Task: estimate the DFT-r2SCAN result for MgAu2Al in P4/mmm.
Answer: calculated Eg 0.0 eV

Q: What does DFT-PBEsol give for PbCdSSe in P3m1?
A: The calculated Eg is 1.2 eV.

Task: estimate the DFT-HSE06 result for ordered Mo₀.₂₅W₀.₇₅Co₂ in P4̄m2.
Answer: calculated Eg 0.0 eV

Q: What does DFT-HSE06 give for PtCu in Pm3̄m?
A: The calculated Eg is 0.0 eV.

Q: What does DFT-HSE06 give for the (11-20) surface of RuNi2Cu in R3m (7.7 Å film)?
A: The calculated Eg is 0.0 eV.

Q: What does DFT-PBEsol give for a (001) film of ZnWO4 (about 8 Å thick ({101} on the underlying tetragonal axes))?
A: The calculated Eg is 2.1 eV.

Task: estimate the PBEsol+D3(BJ) result for Ba2OTe in P4/nmm.
Answer: calculated Eg 1.5 eV
Experimentally, it has an optical gap of 2.93 eV (for light polarised perpendicular to c, at an unstated temperature, by optical absorption, on a thin flake of a single crystal).

Task: estimate the r2SCAN+U result for Fe₂Cr(PO₄)₃ in R3̄c.
Answer: calculated Eg 2.8 eV